RuPSe [P21/c]; TASK; calculated band gap 0.3 eV
TiSrO3 [R-3, no. 148], (10-11) slab, thickness t = 17.8 Å; PBEsol+U (remark: doubtful); calculated band gap 4.0 eV [lab value: bulk TiSrO3 (Pm-3m): band gap 3.2 eV (powder, photoelectrochemical photocurrent spectrum)]
AlZn2Mg [Cmcm, no. 63]; r2SCAN; calculated band gap 0.0 eV
ordered Li3OI0.25Cl0.75 [Im-3m, no. 229]; r2SCAN; calculated band gap 4.6 eV
AuPtY2 [Amm2, no. 38]; r2SCAN; calculated band gap 0.0 eV
C11H7ClFN3O [P-1]; HSE06; calculated band gap 4.2 eV
RuTa2 [I4/mcm, no. 140]; HSE06; calculated band gap 0.0 eV
Na2DyMoO4(PO4) [Ibca]; HSE06 (remark: 4f levels left out); calculated band gap 5.8 eV
SnMgPb2Te4 [P2/m, no. 10]; HSE06; calculated band gap 0.4 eV
ZrMgSb [P4/nmm, no. 129]; HSE06; calculated band gap 0.0 eV
PbMgCoF6 [P-31c]; HSE06; calculated band gap 5.0 eV
SnGa2I6 [R3, no. 146]; HSE06+D3; calculated band gap 2.7 eV
ordered Sc0.625Ga0.375N [Pmmm, no. 47]; r²SCAN0; calculated band gap 2.8 eV
AlY2N3 [Immm, no. 71]; B3PW91; calculated band gap 2.0 eV
Pt5TiSi [P4/mmm, no. 123]; HSE06; calculated band gap 0.0 eV
LiAg2SbS4 [I-4], +1% uniaxial strain along [110], other dimensions held; SOGGA11; calculated band gap 1.3 eV